{"compound": "1T-HfSe2", "space_group": "P-3m1", "system": "two-dimensional crystal, 3-layer-thick film", "method": "PBE+D3(BJ)", "cleaving energy [J/m²]": 0.47}
{"compound": "KSnSiH", "space_group": "P3m1", "method": "HSE06", "calculated band gap [eV]": 1.71}
{"compound": "rock-salt CTi", "method": "PBE", "mean atomic volume [A^3/atom]": 10.2, "experimental value": "volume 10.13 Å³/atom (diffraction)"}
{"compound": "BaGe2Li2Mg2", "space_group": "R-3m", "method": "r²SCAN", "formation energy from the elements [eV atom⁻¹]": -0.51}
{"compound": "TbTl", "space_group": "Pm-3m", "method": "r²SCAN", "density ρ [g/cm3]": 11.16, "E_hull (compound itself excluded from the hull) [meV atom⁻¹]": 17, "D(EF) [per eV per atom]": 0.66}
{"compound": "FLuS", "space_group": "P4/nmm", "method": "r²SCAN", "shear modulus G [GPa]": 65, "Young's modulus (Y) [GPa]": 165}
{"compound": "Al3CrO6", "space_group": "R-3c", "method": "r²SCAN+U", "shear modulus G [GPa]": 154.1, "Young's modulus (Y) [GPa]": 384}
{"compound": "Ge5Si", "space_group": "P3m1", "system": "under biaxial strain of +2.25% in the (11-20) plane, other dimensions fixed", "method": "rev-vdW-DF2", "calculated band gap [eV]": 0.00}
{"compound": "B1 ClNa", "system": "pressurized to 8 GPa", "method": "HSE06@PBE", "calculated lowest direct bandgap [eV]": 7.436, "experimental value": "ClNa (Fm-3m) at ambient pressure: band gap 8.6 eV (298 K)"}
{"compound": "Ra2Se4Zr", "space_group": "Pnma", "method": "r²SCAN+rVV10", "static dielectric constant κ": 18.2}
{"compound": "Cs2NbVO6", "space_group": "P21/m", "system": "(102) surface", "method": "r²SCAN+rVV10", "γ_surf [J/m²]": 0.32}
{"compound": "hcp Al", "method": "LDA", "N(E) within ~0.4 eV of EF [states/eV per atom]": 0.405}